Calculated properties

formula & space group & case & theory & calculated band gap E$_{g}$ [eV] & measured \\
\hline
Hg$_{3}$S$_{2}$Te & I$\bar{4}$m2 & at the lattice parameters of Cd$_{3}$S$_{2}$Te & HSE03 & 0.00 & - \\
RbBiF$_{6}$ & Fm$\bar{3}$m & - & PBE0 & 6.71 & - \\
LiAgVO$_{4}$ & Imma & - & r²SCAN & 0.73 & - \\
CoFe & R$\bar{3}$m & - & LDA & 0.00 & CoFe (phase not stated): band gap = 0 eV (metallic, no gap) \\
half-Heusler YNiSb & - & - & HSEsol & 0.47 & - \\
NaN3 & R-3m & at 9 GPa & LDA & 3.41 & - \\
Bi$_{8}$GaB$_{23}$S$_{48}$ & P1 & - & HSE06 & 2.90 & - \\
CsRb$_{2}$LuCl$_{6}$ & Fm$\bar{3}$m & - & r2SCAN0 & 6.87 & - \\
tetragonal gamma-LiAlO$_{2}$ & - & - & TASK & 7.27 & - \\
vacancy-ordered double perovskite Rb2SnCl6 & Fm-3m & - & GW (G0W0@PBE) & 5.08 & optical gap = 4.42 eV (powder, diffuse reflectance) \\
Cu$_{2}$Se & P4$_{3}$2$_{1}$2 & - & HSE06 & 1.18 & Cu2Se (phase not stated): band gap = 1.4 eV (300 K, indirect) \\
MgZnO$_{2}$ & R$\bar{3}$m & +0.8% strain applied along the [1$\bar{1}$00] axis & GGA-PBEsol & 2.55 & Mg0.5Zn0.5O (alloy): band gap = 4.5 eV (film) \\
RbTlCl$_{2}$ & Pmma & - & HSEsol & 3.41 & - \\
Sr$_{2}$CaSnSe$_{4}$ & P4/mmm & - & HSE06 & 0.75 & - \\
rutile PtO$_{2}$ & - & - & rev-vdW-DF2 & 0.00 & PtO2 (P-3m1): band gap = 1.8 eV (nanostructure, quoted from Jin et al.) \\
RbTlSn$_{2}$Se$_{6}$ & P1 & - & HSE06 & 1.92 & - \\
AlAs & - & under biaxial strain of -2.25% in the (001) plane & r²SCAN & 1.61 & unstrained AlAs (zincblende, F-43m): band gap = 2.15 eV (298 K) \\
CaO & - & under biaxial strain of +1.2% in the (001) plane & HSE06 & 5.15 & unstrained CaO (Fm-3m): band gap = 6.9 eV (direct, optical) \\
Eu$_{3}$Ge$_{2}$ & P4/mbm & - & GGA-PBE & 0.00 & - \\
LiBiSe$_{2}$ & R$\bar{3}$m & - & r2SCAN+D4 & 1.37 & - \\
monoclinic BaBiO$_{3}$ & C2/m & - & HSE06 & 0.69 & - \\
MgScAlO$_{4}$ & P2$_{1}$/m & - & r²SCAN & 4.92 & - \\
wurtzite MgS & P6$_{3}$mc & - & r2SCAN+rVV10 & 4.12 & - \\
β-Ca$_{3}$N$_{2}$ & - & - & r2SCAN+rVV10 & 1.20 & Ca3N2 (α, anti-bixbyite, Ia-3): band gap = 1.55 eV \\